Compound & Space group & System & Functional & Volume [Å³ per atom] & experimental value \\
\hline
CdHgMgS₃ & Imm2, no. 44 & - & DFT-r2SCAN & 24.6 & - \\
fcc Ga & - & - & DFT-r2SCAN & 17.8 & Ga (Cmcm): volume = 18.68 Å³/atom (257 K, diffraction) \\
F₁₂O₆RhTa₃Y₂ & P3̄, no. 147 & - & r²SCAN+rVV10 & 14.4 & - \\
BaGa₄Pt & Cmcm, no. 63 & - & DFT-r2SCAN & 21.2 & - \\
Ca5Mg & P-6m2 & - & HSEsol+SOC & 39.8 & - \\
BaLaO₅Ti₂ & P4/mmm, no. 123 & - & DFT-PBEsol & 13.2 & - \\
CoF₅Sb & C2/c, no. 15 & - & r²SCAN+U & 13.4 & - \\
CGe₂MoWY₂ & Cm, no. 8 & uniaxially strained by -3% along [001] & DFT-PBEsol & 17.4 & - \\
BeMn₃Si₄ & P4/mmm, no. 123 & - & DFT-PBEsol & 10.8 & - \\
Ga₂GeMgN₄ & I4̄2m, no. 121 & - & DFT-HSE06 & 11.5 & - \\
FeMnZn₂ & I4/mmm, no. 139 & under 3 GPa pressure & DFT-PBEsol & 12.0 & - \\
AsNaO₆Ti₂ & C2/c, no. 15 & - & DFT-r2SCAN & 14.0 & - \\